Na2InAlS4 (I-4, no. 82); PBEsol; single-crystal elastic constant C33: 26.68 GPa; single-crystal elastic constant C44: 18.82 GPa; highest Γ-point phonon frequency of the simulation cell: 441.6 1/cm; Poisson's ratio νH in the Hill approximation: 0.349; longitudinal sound velocity vl (polycrystalline): 4.125 km s⁻¹; speed of sound (shear waves, polycrystal): 1.987 km s⁻¹
rock-salt silver monobromide (Fm-3m, no. 225); optB88-vdW; single-crystal elastic constant C33: 67.6 GPa; single-crystal elastic constant C44: 6.8 GPa; single-crystal elastic constant C66: 6.8 GPa [observed: C44 7.2 GPa (300 K)]
KAuCl2 (P63/mmc); PBEsol; single-crystal elastic constant C33: 24.82 GPa; single-crystal elastic constant C44: 0.54 GPa; Poisson's ratio νH in the Hill approximation: 0.435; longitudinal sound velocity vl (polycrystalline): 1.923 km s⁻¹; speed of sound (shear waves, polycrystal): 0.654 km s⁻¹; Debye temperature from elastic constants: 66.05 K
strontium trisulfide (P-42_1m, no. 113); PBEsol; single-crystal elastic constant C33: 80.64 GPa; single-crystal elastic constant C44: 28.94 GPa; Poisson's ratio νH in the Hill approximation: 0.234; longitudinal sound velocity vl (polycrystalline): 4.877 km s⁻¹; speed of sound (shear waves, polycrystal): 2.875 km s⁻¹; Debye temperature from elastic constants: 342.2 K
Re2P (Pnma, no. 62); revPBE; single-crystal elastic constant C33: 486 GPa; single-crystal elastic constant C44: 204 GPa; single-crystal elastic constant C66: 173 GPa
MgCd3B8 (P6/mmm, no. 191); BEEF-vdW; single-crystal elastic constant C33: 212.0 GPa; single-crystal elastic constant C44: 24.80 GPa; mixing enthalpy with respect to P6/mmm MgB2 and P6/mmm CdB2: 20.69 meV per atom; Poisson's ratio νH in the Hill approximation: 0.305
Hf3S2Se3Te (P3m1); rVV10; single-crystal elastic constant C33: 42.83 GPa; single-crystal elastic constant C44: 10.43 GPa; Poisson's ratio νH in the Hill approximation: 0.239
phenacite (beryllium orthosilicate); MS2; single-crystal elastic constant C33: 400 GPa; single-crystal elastic constant C44: 89.2 GPa; single-crystal elastic constant C66: 95.8 GPa [observed: C33 391 GPa (phenacite, single crystal, 298 K), C44 91.4 GPa]
Mn3CdO4 (R-3m, no. 166); r2SCAN; single-crystal elastic constant C33: 234.7 GPa; single-crystal elastic constant C44: 52.47 GPa; maximum atom-resolved spin moment: 4.242 Bohr magnetons; Poisson's ratio νH in the Hill approximation: 0.339; longitudinal sound velocity vl (polycrystalline): 6.195 km s⁻¹; speed of sound (shear waves, polycrystal): 3.055 km s⁻¹
Ta2CB (P-3m1, no. 164); PBEsol; single-crystal elastic constant C33: 575.0 GPa; single-crystal elastic constant C44: 115.8 GPa; Poisson's ratio νH in the Hill approximation: 0.298; longitudinal sound velocity vl (polycrystalline): 5.786 km s⁻¹; speed of sound (shear waves, polycrystal): 3.103 km s⁻¹; Debye temperature from elastic constants: 448.7 K
B2Al4P3As3 (P3m1, no. 156); PBEsol; single-crystal elastic constant C33: 232.9 GPa; single-crystal elastic constant C44: 36.92 GPa; Poisson's ratio νH in the Hill approximation: 0.274; empirical Vickers hardness estimate: 7.128 GPa; longitudinal sound velocity vl (polycrystalline): 6.734 km s⁻¹; speed of sound (shear waves, polycrystal): 3.758 km s⁻¹
rock-salt strontium monoselenide; B3LYP; single-crystal elastic constant C33: 89.4 GPa; single-crystal elastic constant C44: 23.1 GPa; single-crystal elastic constant C66: 23.1 GPa
Sc2OsNi (P4/mmm); HSE06; single-crystal elastic constant C33: 237.9 GPa; single-crystal elastic constant C44: 56.79 GPa; Poisson's ratio νH in the Hill approximation: 0.276; longitudinal sound velocity vl (polycrystalline): 5.160 km s⁻¹; speed of sound (shear waves, polycrystal): 2.872 km s⁻¹; Debye temperature from elastic constants: 376.8 K
skutterudite PrRu4P12; vdW-DF-cx; single-crystal elastic constant C33: 313 GPa; single-crystal elastic constant C44: 104 GPa; single-crystal elastic constant C66: 104 GPa
Ca3Ti2O7 (I4/mmm); PBEsol; single-crystal elastic constant C33: 296.9 GPa; single-crystal elastic constant C44: 82.46 GPa; Poisson's ratio νH in the Hill approximation: 0.262; longitudinal sound velocity vl (polycrystalline): 8.663 km s⁻¹; speed of sound (shear waves, polycrystal): 4.918 km s⁻¹; Debye temperature from elastic constants: 713.2 K
hexagonal titanium diboride; revPBE; single-crystal elastic constant C33: 433 GPa; single-crystal elastic constant C44: 248 GPa; single-crystal elastic constant C66: 283 GPa [observed: C33 439.3 GPa (single crystal), C44 262.6 GPa (single crystal, 300 K), C66 299 GPa (single crystal, 300 K, rectangular parallelepiped resonance)]
Zr2AlSb3 (P-4m2); PBEsol; single-crystal elastic constant C33: 189.3 GPa; single-crystal elastic constant C44: 64.21 GPa; Drude plasma energy ħω_p averaged over directions: 3.661 eV; Drude ħω_p (ab-plane component): 4.345 eV; ωp ∥ c: 1.566 eV; orientationally averaged ρλ figure of merit: 22.47 10⁻¹⁶ Ω m²
rock-salt chromium(III) nitride (Fm-3m, no. 225); SCAN; single-crystal elastic constant C33: 646 GPa; single-crystal elastic constant C44: 170 GPa; single-crystal elastic constant C66: 170 GPa
RbCdInCl6 (P312, no. 149); PBEsol; single-crystal elastic constant C33: 15.32 GPa; single-crystal elastic constant C44: 6.51 GPa; Poisson's ratio νH in the Hill approximation: 0.327; longitudinal sound velocity vl (polycrystalline): 2.819 km s⁻¹; speed of sound (shear waves, polycrystal): 1.430 km s⁻¹; Debye temperature from elastic constants: 151.9 K
Zr4TaC5 (I4/m, no. 87); PBEsol; single-crystal elastic constant C33: 548.9 GPa; single-crystal elastic constant C44: 172.3 GPa; Poisson's ratio νH in the Hill approximation: 0.204; longitudinal sound velocity vl (polycrystalline): 7.906 km s⁻¹; speed of sound (shear waves, polycrystal): 4.821 km s⁻¹; Debye temperature from elastic constants: 686.6 K
Ti3GeC2 MAX phase; rVV10; single-crystal elastic constant C33: 314 GPa; single-crystal elastic constant C44: 124 GPa; single-crystal elastic constant C66: 125 GPa
chalcopyrite copper indium selenide; r²SCAN+rVV10; single-crystal elastic constant C33: 83.1 GPa; single-crystal elastic constant C44: 33.0 GPa; single-crystal elastic constant C66: 32.5 GPa
Mg2TiNbIr2Zn2 (P-4m2, no. 115); PBEsol; single-crystal elastic constant C33: 195.0 GPa; single-crystal elastic constant C44: 84.48 GPa; Poisson's ratio νH in the Hill approximation: 0.346; longitudinal sound velocity vl (polycrystalline): 4.868 km s⁻¹; speed of sound (shear waves, polycrystal): 2.363 km s⁻¹; Debye temperature from elastic constants: 319.3 K
In3AlAs4 (I-42m, no. 121); PBEsol; single-crystal elastic constant C33: 85.29 GPa; single-crystal elastic constant C44: 39.01 GPa; Poisson's ratio νH in the Hill approximation: 0.288; empirical Vickers hardness estimate: 4.454 GPa; longitudinal sound velocity vl (polycrystalline): 4.361 km s⁻¹; speed of sound (shear waves, polycrystal): 2.380 km s⁻¹
rock-salt rubidium chloride (Fm-3m, no. 225); HSE06+D3; single-crystal elastic constant C33: 46.6 GPa; single-crystal elastic constant C44: 4.4 GPa; single-crystal elastic constant C66: 4.4 GPa [observed: C44 4.7 GPa (rock salt, single crystal)]
V6WPd (I4/mmm, no. 139); PBEsol; single-crystal elastic constant C33: 350.4 GPa; single-crystal elastic constant C44: 77.87 GPa; Poisson's ratio νH in the Hill approximation: 0.327; longitudinal sound velocity vl (polycrystalline): 6.057 km s⁻¹; speed of sound (shear waves, polycrystal): 3.069 km s⁻¹; Debye temperature from elastic constants: 431.3 K
BaLaGa4 (P6/mmm, no. 191); PBEsol; single-crystal elastic constant C33: 84.87 GPa; single-crystal elastic constant C44: 34.97 GPa; Drude plasma energy ħω_p averaged over directions: 2.599 eV; Drude ħω_p (ab-plane component): 3.145 eV; ωp ∥ c: 0.696 eV; orientationally averaged ρλ figure of merit: 30.88 10⁻¹⁶ Ω m²
YZrPt4Al2 (P-6m2, no. 187); PBEsol; single-crystal elastic constant C33: 236.7 GPa; single-crystal elastic constant C44: 57.60 GPa; Poisson's ratio νH in the Hill approximation: 0.345; longitudinal sound velocity vl (polycrystalline): 4.454 km s⁻¹; speed of sound (shear waves, polycrystal): 2.167 km s⁻¹; Debye temperature from elastic constants: 278.8 K
hexagonal Al4SiC4; PBEsol; single-crystal elastic constant C33: 387.1 GPa; single-crystal elastic constant C44: 109.2 GPa; Poisson's ratio νH in the Hill approximation: 0.212; longitudinal sound velocity vl (polycrystalline): 10.61 km s⁻¹; speed of sound (shear waves, polycrystal): 6.417 km s⁻¹; Debye temperature from elastic constants: 943.1 K
ErPdSb (F-43m, no. 216); HSEsol; single-crystal elastic constant C33: 172 GPa; single-crystal elastic constant C44: 59.8 GPa; single-crystal elastic constant C66: 59.8 GPa
TiNb2Ta2N5 (P3m1, no. 156); PBEsol; single-crystal elastic constant C33: 816.9 GPa; single-crystal elastic constant C44: 199.4 GPa; Poisson's ratio νH in the Hill approximation: 0.229; longitudinal sound velocity vl (polycrystalline): 7.687 km s⁻¹; speed of sound (shear waves, polycrystal): 4.560 km s⁻¹; Debye temperature from elastic constants: 688.2 K
Hf2GaC (P6_3/mmc, no. 194); PBEsol; single-crystal elastic constant C33: 266.6 GPa; single-crystal elastic constant C44: 104.0 GPa; Poisson's ratio νH in the Hill approximation: 0.207; longitudinal sound velocity vl (polycrystalline): 5.074 km s⁻¹; speed of sound (shear waves, polycrystal): 3.083 km s⁻¹; Debye temperature from elastic constants: 403.1 K